First-principles data

When a neutral vacancy on the O sublattice in La2Si2O7 (lanthanum disilicate) (P1) (site 1a at 0.32 0.82 0.27, O-rich) is calculated with r2SCAN meta-GGA, the unrelaxed formation energy is 6.40 eV and the change of net moment is 0.0 μB. When Mg2Cd2STe3 (Cm) is calculated with optB88-vdW, the mean electron mass is 0.14 m_e. When Sc2C (P-3m1) is calculated with r2SCAN meta-GGA, the shear modulus is 35 GPa and the Young's modulus is 91 GPa. We ran r2SCAN meta-GGA on Ir2S3 (iridium sesquisulfide) (Pbcn) (at 300 K) and found that its median free path (heat carriers) is 130 nm, its median speed (heat carriers) is 2.9 km/s and its median lifetime (heat carriers) is 49 ps. When 1T-NbTe2 (P-3m1) (+2.25% uniaxial strain along [11-20]) is calculated with optB86b-vdW, the volume is 26.6 Å³/atom. Measurements on unstrained NbTe2 (C2/m) find a volume of 26.20 Å³/atom (diffraction). We ran r2SCAN meta-GGA on Ca2RhPdZn (Imm2) and found that its elastic constant (C11) is 126 GPa, its elastic constant (C12) is 41.8 GPa, its elastic constant (C13) is 78.6 GPa, its elastic constant (C22) is 109 GPa, its elastic constant (C23) is 38.7 GPa and its elastic constant (C33) is 132 GPa. When TlIn5S6 (P21/m) is calculated with r2SCAN+rVV10, the energy above hull is 0.0 meV/atom, the cohesive energy is 3.55 eV/atom, the density is 5.36 g/cm³ and the formation energy with spin-orbit coupling is -0.695 eV/atom. We ran r2SCAN+rVV10 on CuC12N4H8Br2 (P-1) and found that its other spins edge below the valence band top is 0.51 eV and its other spins edge above the conduction band bottom is 0.96 eV. When DyBi2O4Br (P4/mmm) is calculated with r2SCAN meta-GGA, the electrons per atom (filled shells, Dy 5d) is 1.1, the band centre from the valence band top (filled shells, Dy 5d) is -3.06 eV, the electrons per atom (filled shells, Bi 6s) is 1.7, the band centre from the valence band top (filled shells, Bi 6s) is -8.31 eV, the electrons per atom (filled shells, Bi 6p) is 1.4 and the band centre from the valence band top (filled shells, Bi 6p) is -3.49 eV. When CrRh2In (I4/mmm) is calculated with DFT-LDA, the net moment is 0.00 μB/atom. When CeAuIn (P-62m) is calculated with r2SCAN meta-GGA, the field gradient Vzz (In) is 5.76 ×10²¹ V/m², the quadrupole coupling size (In) is 108 MHz and the highest NQR line (In) is 17.9 MHz. When SrCaPb2TeS3 (Pm) is calculated with GGA-PBEsol, the lowest optical phonon at the zone centre (negative if imaginary) is 25.44 cm⁻¹, the mean electronic relative permittivity is 8.397 and the long-wavelength refractive index (mean over directions) is 2.898. When NaScZr2N4 (R-3m) is calculated with r2SCAN meta-GGA, the net moment is 0.00 μB/atom. When NiCu3 (Cmmm) is calculated with r2SCAN meta-GGA, the energy of formation is 0.02 eV/atom. When SbP2O6F (C2/c) is calculated with r2SCAN meta-GGA (remark: has imaginary modes), the electronic permittivity is 2.75, the refractive index is 1.66, the birefringence is 0.099, the reflectance below the gap is 0.061, the electronic polarisability is 13.5 Å³ per formula unit and the highest polar longitudinal frequency is 1341 cm-1. When hexagonal Mn3Ge is calculated with PBEsol+DMFT at 600 K with a fixed double counting, the magnetic ions' share of the states at the poorer edge of the gap by DMFT, taken as 0 if there is no gap or a wide band sets it is 0.00 % and the mean lasting moment of the Mn atoms by DMFT is 2.85 μB.